Simulation summary

With r²SCAN, we obtain for Sr2AlO3F in P4/nmm an energy separation ΔE to the next valence band of 0.00 eV. Calculations on Hf in #194 with PBEsol+SOC yield a Tc (μ* = 0.10) of 6.5 K and a Tc (μ* = 0.16) of 4.1 K. Calculations on TaGaSeCl4 in C2 (-2% uniaxial strain along [100]) with r2SCAN+rVV10 yield a lowest optical phonon frequency at Γ (imaginary shown as negative) of -26.74 1/cm. With r2SCAN+rVV10, we obtain for C₁₂H₁₀Br₂N₂Zn in #2 a number of electrons in occupied 2p states per C atom of 2.8, a centroid of the occupied C 2p PDOS (E_VBM = 0) of -4.77 eV, a number of electrons in occupied 4p states per Br atom of 5.7 and a centroid of the occupied Br 4p PDOS (E_VBM = 0) of -0.90 eV. With r2SCAN+SOC, we obtain for Ba₂VS₄ in #139 a local orbital moment on V for spin quantisation along the c axis of -0.020 μB and a V orbital moment for magnetization along the a axis of -0.022 μB. Calculations on Ag₂CdGeTe₂Se₂ in #5 with r2SCAN+rVV10 shifted to the HSE06 gap yield a theoretical energy difference ΔE (absorption onset minus band gap) of 0.05 eV, a threshold energy for direct absorption of 10 per micrometer of 1.74 eV, an α_direct at λ = 589 nm of 17 per μm and an ideal solar cell efficiency for a 0.5 μm thick absorber with direct absorption only of 24.7 %. Calculations on Sc2SnS in R-3m with r²SCAN yield a density of states within about 0.4 eV of the Fermi energy of 0.547 states/eV per atom. With PBEsol+SOC, we obtain for CaAu3Ni2 in P6/mmm a density of states within about 0.2 eV of the Fermi energy of 0.652 states/eV per atom, a max. atomic spin moment ms of 0.137 μB and a maximum absolute m_orb over all atomic sites of 0.004 μB. Calculations on NaMn₃(HPO₄)₂(PO₄) in #15 with r2SCAN+U yield an EFG Vzz (Na) of -1.08 ×10²¹ V/m², a η of the EFG at Na of 0.82, an abs(CQ) for Na of 2.72 MHz, a highest ν_NQR(Na) of 1.50 MHz, an EFG Vzz (H) of 1.70 ×10²¹ V/m² and a η of the EFG at H of 0.27. With r²SCAN, we obtain for Ba₂LaV₃O₁₁ in #14 a number of electrons in occupied 3d states per V atom of 3.0, a centroid of the occupied V 3d PDOS (E_VBM = 0) of -2.70 eV, a number of electrons in occupied 2p states per O atom of 4.8 and a centroid of the occupied O 2p PDOS (E_VBM = 0) of -1.68 eV. In experiments on BaZrO3 (Pm-3m), the formation enthalpy is -1780 kJ/mol, or -3.689 eV/atom (298 K, Barin's thermochemical tables). With BEEF-vdW, with its ensemble's spread, we obtain for cubic BaZrO₃ a formation energy per atom of -3.35 eV atom⁻¹. With r2SCAN+rVV10, we obtain for Fr₂TlBiI₆ in #225 a bulk-to-shear modulus ratio of 2.25, a longitudinal sound velocity vL of 2.14 km/s, a vt of 1.13 km/s, an average sound speed v_avg of 1.27 km/s, a TD of 103 K and a minimum lattice thermal conductivity of 0.18 W m⁻¹ K⁻¹.